Simulation summary

willemite-II Si3N4 [I-43d] / DFT-PBEsol / static dielectric constant: 9.6 [experiment: Si3N4 (amorphous): static permittivity = 7.5]
rutile MgF2 [P4_2/mnm], (001) in-plane biaxial strain of +0.5% / DFT-PBEsol / static dielectric constant: 5.3 [experiment: unstrained MgF2 (P42/mnm): static permittivity = 5.5]
monoclinic AlCl3 [C2/m], (001) in-plane biaxial strain of -2.4% / PBE+D3(BJ) / static dielectric constant: 5.5
trigonal Li2SrSiO4 [P3_121] / DFT (r2SCAN) / static dielectric constant: 7.8
rhombohedral TlNdTe2 [R-3m] / r2SCAN+rVV10 / static dielectric constant: 20.7
rhombohedral CaTiO3 [R3c] / DFT (r2SCAN) / static dielectric constant: 53.1 [experiment: CaTiO3 (Pnma): static permittivity = 170 (ceramic, approximate)]
rock-salt KH / DFT-PBEsol / static dielectric constant: 7.8
rhombohedral CsLiPb2Te3 [R3m] / r2SCAN+rVV10 / static dielectric constant: 25.2
orthorhombic Zn2Cd4SeTe5 [Pmm2] / DFT-PBEsol (remark: doubtful) / static dielectric constant: 12.9
wurtzite LiBr [P6_3mc], under uniaxial strain of -4.5% in the [1-100] direction, other dimensions fixed / DFT-PBEsol / static dielectric constant: 4.6 [experiment: unstrained LiBr (Fm-3m): static permittivity = 13.25 (tabulated)]
rhombohedral InGaZnO4 [R3m], (0001)-plane biaxial strain: +2.4%, cell clamped out of plane / DFT-PBEsol (remark: doubtful) / static dielectric constant: 12.7
orthorhombic ZrSiO4 [Cmmm] / DFT-PBE / static dielectric constant: 33.5 [experiment: ZrSiO4 (zircon, I41/amd): static permittivity = 12 (ceramic, approximate value)]
BaZnO2 [P3121] / r2SCAN+rVV10 / static dielectric constant: 13.1
Cs2Li2ZrTe4 [C2/m] / DFT (r2SCAN) / static dielectric constant: 31.8
MgZn3O4 [Amm2], -3% uniaxial strain along [010], other dimensions held / DFT-PBE / static dielectric constant: 8.3
Ba2ScTaO6 [P4/mmm], -3.6% biaxial strain in the (001) plane, other dimensions held / DFT-PBE (remark: doubtful) / static dielectric constant: 50.2